First-principles data

Measurements on BN (hexagonal (layered), P63/mmc) find a smallest direct gap of 6.42 eV (film, 300 K, photocurrent excitation spectroscopy). According to r2SCAN, BN in Fmm2, No. 42 (ε_biax = +1% in the (010) plane, all other strains zero) has a computed minimum vertical band gap of 5.061 eV.
According to LDA, ScInN2 in P3m1 (-3% biaxial strain in the (0001) plane) has a computed minimum vertical band gap of 1.685 eV.
According to PBE, ordered Hf0.25Zr0.25Ti0.5O2 in Pm, No. 6 (uniaxial strain ε = -1% along [001]) has a computed minimum vertical band gap of 3.421 eV.
In the lab, FeSi (P213) shows a smallest direct gap of 0.07 eV (cubic FeSi (B20), single crystal, 7 K, spectroscopic ellipsometry). According to HSE06, epsilon-FeSi in P2_13, No. 198 (remark: doubtful: the step to a band edge, which was taken from another method's bands, may not hold here) has a computed minimum vertical band gap of 1.419 eV.
Experimentally, unstrained SrTe (Fm-3m) has a smallest direct gap of 3.6 eV (optical spectroscopy). At the GW (G₀W₀@PBE) level, rock-salt SrTe (ε_biax = +3.6% in the (111) plane, all other strains zero) shows a computed minimum vertical band gap of 3.690 eV.
According to HSE06@PBE, HfSnS4 in P-3m1, No. 164 (uniaxial strain ε = +1% along [11-20]) has a computed minimum vertical band gap of 2.541 eV.
At the HSE06@PBE level, CuAu-ordered Ga0.5Al0.5N shows a computed minimum vertical band gap of 3.949 eV.
At the LDA level, ordered In0.75Al0.25As in Cm, No. 8 (shear strain of +0.75% between the [001] and [010] directions) (remark: doubtful: the gap is so narrow that the bands may be crossed or inverted) shows a computed minimum vertical band gap of 0.128 eV.
At the HSE06@PBE level, Ga2AlP3 in P3m1, No. 156 shows a computed minimum vertical band gap of 2.839 eV.
In the lab, unstrained AlAs (zincblende, F-43m) shows a smallest direct gap of 3.0 eV. At the PBE0 level, AlAs (under uniaxial strain of +1% in the [001] direction, other dimensions fixed) shows a computed minimum vertical band gap of 3.434 eV.
According to LDA, MgCd2Te3 in P3m1 has a computed minimum vertical band gap of 1.055 eV.
According to RPBE, ordered Sn0.25Si0.75O2 in P2/m, No. 10 has a computed minimum vertical band gap of 3.129 eV.
As measured, SiO2 (P42/mnm) has an optical gap of 8.75 eV (single crystal, 290 K, optical absorption threshold). At the PBEsol level, SiO2 in Ima2 shows a computed minimum vertical band gap of 5.947 eV.
According to GW (G₀W₀@PBE), LiMgAs in F-43m has a computed minimum vertical band gap of 2.682 eV.
At the r2SCAN level, KAs4O6Br in P6/mmm, No. 191 (at the lattice parameters of KAs4O6Cl) shows a computed minimum vertical band gap of 3.866 eV.
In the lab, RbH (Fm-3m) shows a band gap of 4.91 eV (powder, optical transmission). According to HSE06, NaCl-type RbH has a computed minimum vertical band gap of 3.919 eV.
At the GW (G₀W₀@PBE) level, TiSiC2 in P-4m2 (-1% biaxial strain in the (110) plane) shows a computed minimum vertical band gap of 0.815 eV.
As measured, unstrained CdTe (F-43m) has a band gap of 1.44 eV (298 K). According to HSE06, CdTe ((111) in-plane biaxial strain of +2.25%) has a computed minimum vertical band gap of 1.202 eV.
At the PBE level, a 2D sheet of W3S4Se2 (uniaxial strain of +1.5% parallel to the shortest primitive vector) shows a computed minimum vertical band gap of 1.829 eV.
According to PBE0, Ga3P2As in P3m1, No. 156 has a computed minimum vertical band gap of 2.777 eV.
In experiments on CdGa2Se4 (I-4), the smallest direct gap is 2.32 eV (thiogallate, 300 K, allowed transition, optical). According to PBE0, defect chalcopyrite CdGa2Se4 has a computed minimum vertical band gap of 3.077 eV.
Measurements on unstrained PbSe (rocksalt, Fm-3m) find a smallest direct gap of 0.29 eV (300 K). At the PBEsol level, rock-salt PbSe ((001) in-plane biaxial strain of -1.6%) (remark: doubtful: the gap is so narrow that the bands may be crossed or inverted) shows a computed minimum vertical band gap of 0.049 eV.
Experiment gives Se (P3221) at ambient pressure a smallest direct gap of 1.95 eV (at an unstated temperature). At the RPBE+D3 level, trigonal Se in P3221 (at 6 GPa) shows a computed minimum vertical band gap of 0.201 eV.
When unstrained BAs (F-43m) is measured, the smallest direct gap is 4.12 eV (298 K, ellipsometry). At the HSE06@PBE level, cubic BAs (uniaxial strain ε = +1.5% along [111]) shows a computed minimum vertical band gap of 3.834 eV.